Calculated properties

ordered Mg0.75Zn0.25O [Pm-3m]
functional: LDA (VWN)
CBM effective mass: 0.28 m0

CsHgCl3 [I4/mcm]
functional: r²SCAN+rVV10
CBM effective mass: 0.63 m0

ZnSiN2 [R3m], -0.75% biaxial strain in the (0001) plane
functional: r²SCAN+D4
CBM effective mass: 0.26 m0

CaZn2As2 [P-3m1]
functional: r²SCAN+rVV10
CBM effective mass: 0.21 m0

MgSc2Se4 [Fd-3m], keeping the MgSc2S4 lattice
functional: rVV10
CBM effective mass: 0.41 m0

CuAu-ordered In0.5Ga0.5P
functional: PBEsol
CBM effective mass: 0.08 m0
lab value: In0.5Ga0.5P (alloy, F-43m): electron mass = 0.092 m_e (film, optically detected cyclotron resonance)

normal spinel Mg2SnO4 [Fd-3m]
functional: mBJ
CBM effective mass: 0.40 m0

ordered MoS0.5Se1.5 [P-3m1]
functional: PBE+D3(BJ)
CBM effective mass: 0.59 m0

ScGa2AlN4 [P-42m]
functional: LDA
CBM effective mass: 0.28 m0

ordered Ga0.5Al0.5N [P3m1]
functional: PBE
CBM effective mass: 0.25 m0

SrMg2N2 [P-3m1], +0.8% (0001) biaxial strain
functional: PBEsol
CBM effective mass: 0.19 m0

rock-salt CaO, -1.6% [111] uniaxial strain
functional: PBEsol
CBM effective mass: 0.54 m0
lab value: unstrained CaO (phase not stated): electron mass = 0.68 m_e (700 to 800 K, polaron, Hall mobility)

ScAl2N3 [I-4m2]
functional: PBEsol
CBM effective mass: 0.45 m0

zinc-blende GaP [F-43m], +2.4% biaxial strain in the (001) plane, other dimensions held
functional: SCAN
remark: doubtful
CBM effective mass: 0.10 m0
lab value: GaP (F-43m): electron mass = 0.25 m_e (n-type, cyclotron mass, B along [100], pulsed-field cyclotron resonance)

ordered InGa0.5Al0.5O3 [P-6m2]
functional: r2SCAN
CBM effective mass: 0.27 m0

NaSr2SbO [Pmma]
functional: r2SCAN
CBM effective mass: 0.33 m0

ordered CaMo0.5W0.5O4 [I-4]
functional: RPBE
remark: doubtful
CBM effective mass: 4.31 m0

antifluorite Rb2Te [Fm-3m]
functional: PBE
CBM effective mass: 0.30 m0

ordered Sc0.5Al0.5N [P-4m2], +1.5% (100) biaxial strain
functional: LDA
CBM effective mass: 0.62 m0

SrAl2HfO6 [I-42m]
functional: PBE+U
CBM effective mass: 1.15 m0

alpha-LiAlO2, +1.6% (11-20) biaxial strain
functional: r2SCAN
CBM effective mass: 0.51 m0

AlBN2 [P3m1], ε = -2.25% along [1-100], all other strain components zero
functional: PBE+D4
remark: doubtful
CBM effective mass: 0.50 m0

ScNbO4 [P-4m2]
functional: PBEsol
remark: doubtful
CBM effective mass: 0.59 m0

monoclinic WO3 [P21/c], -0.8% biaxial strain in the (001) plane
functional: PBE
CBM effective mass: 0.46 m0
lab value: unstrained WO3 (P21/c): electron mass = 0.9 m_e (298 K, approximate value)

Al3P2Sb [I-4m2]
functional: PBEsol
remark: doubtful
CBM effective mass: 0.32 m0

rutile SnO2 [P42/mnm]
functional: PBE
CBM effective mass: 0.16 m0
lab value: electron mass = 0.3 m_e (density-of-states)

wurtzite AlN [P63mc], -0.5% (10-10) biaxial strain
functional: PBE+D4
CBM effective mass: 0.31 m0

zinc-blende CdTe [F-43m], (001) plane strained biaxially by +1.5%, remaining dimensions unchanged
functional: SCAN
CBM effective mass: 0.07 m0
lab value: unstrained CdTe (F-43m): electron mass = 0.11 m_e (298 K)

MgAsSe2I [C2/m]
functional: r²SCAN+rVV10
CBM effective mass: 0.35 m0

β-SrCN2, -1.6% (0001) biaxial strain
functional: PBEsol
CBM effective mass: 0.58 m0

Cs4SnPb3I12 [Im-3m]
functional: optB88-vdW
CBM effective mass: 0.17 m0

cubic BP
functional: TPSS
CBM effective mass: 0.31 m0
lab value: electron mass = 0.67 m_e (zincblende, 300 K)